First-principles data

## Zr$_{3}$SSe$_{5}$ in P3m1, trigonal
PET-OMAD-S+D3(BJ) (machine-learned potential) results
V/N: 22 Å3/atom

## Y$_{5}$S$_{4}$ in R$\bar{3}$m, rhombohedral
r2SCAN results
V/N: 23 Å3/atom

## Mg$_{3}$TeO$_{6}$ in P2$_{1}$/c, monoclinic
r2SCAN results
V/N: 10 Å3/atom

## MnPd4Au3 in I4/mmm
r2SCAN results
V/N: 16 Å3/atom

## Ba$_{2}$(O$_{2}$)F$_{2}$ in C2/m, monoclinic
HSE06 results
V/N: 18 Å3/atom

## GdSn$_{3}$ in P4/mmm, tetragonal
r2SCAN results
V/N: 26 Å3/atom
experiment: GdSn3 (Pm-3m): volume 25.46 Å³/atom (diffraction)

## CdIn$_{2}$SnO$_{6}$ in R$\bar{3}$, rhombohedral
r2SCAN results
V/N: 13 Å3/atom

## SrMgPd in Pnma
r2SCAN results
V/N: 25 Å3/atom

## CoPd3 in Imm2
r2SCAN results
V/N: 14 Å3/atom

## Cd$_{3}$MgS$_{3}$Se in P3m1, trigonal
r2SCAN results
V/N: 26 Å3/atom

## Cs$_{3}$KGe$_{11}$Si$_{12}$ in Pm$\bar{3}$n, cubic
r2SCAN+rVV10 results
V/N: 22 Å3/atom

## ordered ZnS$_{0.75}$Se$_{0.25}$ in P$\bar{4}$m2, tetragonal, pressure: 16 GPa
AM05 results
V/N: 17 Å3/atom

## B19 MoPt, biaxially strained by +3% in the (001) plane
MEAM (force field) results
V/N: 15 Å3/atom

## Am$_{3}$NbO$_{7}$ in P$\bar{1}$, triclinic
r2SCAN results
V/N: 14 Å3/atom

## PbCd$_{4}$Se$_{5}$ in Imm2, orthorhombic, ε_[001] = -4.5%, uniaxial
r2SCAN results
V/N: 31 Å3/atom

## AuInTe2 in Pccm
r2SCAN+rVV10 results
V/N: 32 Å3/atom

## RhPt$_{2}$B in Pmmn, orthorhombic
r2SCAN results
V/N: 13 Å3/atom

## YAgTe$_{2}$ in P2$_{1}$/c, monoclinic
r2SCAN+rVV10 results
V/N: 31 Å3/atom

## Ba$_{2}$TiSnO$_{6}$ in P4/mmm, tetragonal
r2SCAN results
V/N: 13 Å3/atom

## Ca$_{9}$Ge$_{3}$O$_{2}$ in P$\bar{3}$m1, trigonal
r2SCAN results
V/N: 23 Å3/atom

## In$_{7}$PAs$_{6}$ in R3m, rhombohedral
r2SCAN results
V/N: 28 Å3/atom

## FeCo$_{4}$Pt$_{6}$Ni in Pmm2, orthorhombic
SevenNet-l3i5 (machine-learned potential) results
V/N: 13 Å3/atom

## Lu$_{2}$SnO in P4/nmm, tetragonal, ε_[110] = +1.5%, uniaxial
r2SCAN results
V/N: 21 Å3/atom

## VCuPd$_{2}$ in F222, orthorhombic
r2SCAN results
V/N: 14 Å3/atom

## Na$_{2}$MnSiSe$_{4}$ in P$\bar{4}$, tetragonal
MACE-MPA-0+D3(BJ) (machine-learned potential) results
remark: doubtful: it relaxed to a cell whose proportions differ from the given one's by over 8%
V/N: 24 Å3/atom

## La6InTe5 in C2/m
r2SCAN+rVV10 results
V/N: 34 Å3/atom

## zinc blende CdS in F$\bar{4}$3m, cubic
PBEsol+D3 results
V/N: 24 Å3/atom
experiment: volume 24.81 Å³/atom (diffraction)

## Rb2Ca(CO3)2 in R-3m
r2SCAN results
V/N: 15 Å3/atom

## Ga$_{12}$PoS$_{11}$ in P31m, trigonal
HSE06+D3 results
V/N: 22 Å3/atom

## LiBe3NOF8 in R3
r2SCAN+D3 results
V/N: 15 Å3/atom

## Au6CuPdIn2 in P3m1, 1 + 1 superlattice
r2SCAN results
V/N: 20 Å3/atom

## ZnBeS$_{2}$ in F$\bar{4}$3m, cubic
r2SCAN results
V/N: 17 Å3/atom